## RbZnBr3 [Cmc21]
r2SCAN+rVV10 results
quadrupole coupling size (Zn): 10.7 MHz
highest NQR line (Zn): 3.11 MHz

## brownmillerite-type Sr2Fe2O5 [Ima2]
r2SCAN+U results
theoretical least direct gap: 2.31 eV
theoretical band gap with spin-orbit coupling: 2.27 eV
expt.: Sr2Fe2O5 (Ima2): band gap 2.0 eV (film, optical transmission edge)